monoclinic Ac2CdCl8 (space group C2/m, #12) / r2SCAN+rVV10 / calculated minimum direct band gap: 4.33 eV / calculated energy gap including spin-orbit interaction: 4.26 eV
trigonal CsK3Na2Sb2 (space group P3m1, #156) / DFT-HSE06 / calculated minimum direct band gap: 0.96 eV / calculated energy gap including spin-orbit interaction: 0.79 eV / calculated min. direct gap (incl. SOC): 0.79 eV
hexagonal MgTe (space group P63/m, #176) / DFT-HSE06 / calculated minimum direct band gap: 3.49 eV / calculated energy gap including spin-orbit interaction: 3.27 eV / calculated min. direct gap (incl. SOC): 3.27 eV [measured: MgTe (F-43m): band gap 3.5 eV (quoted in the Experimental column of Table 1); MgTe (phase not stated): band gap 3.49 eV]
Sr2YMnO5 (space group Cmc21) / DFT-HSE06 / calculated minimum direct band gap: 3.24 eV
rhombohedral SiTe (space group R3m, #160) / DFT-HSE06 / calculated minimum direct band gap: 0.34 eV
Rb4NaLu3Ta2O12 (space group P21) / r2SCANh / calculated minimum direct band gap: 4.88 eV / D_calc: 6.51 g/cc
BaCa2As2 (space group P-3m1) / DFT-HSE06 / calculated minimum direct band gap: 2.22 eV / calculated energy gap including spin-orbit interaction: 2.01 eV
CaGa2MoO6 (space group C2/c) / DFT-HSE06 / calculated minimum direct band gap: 1.95 eV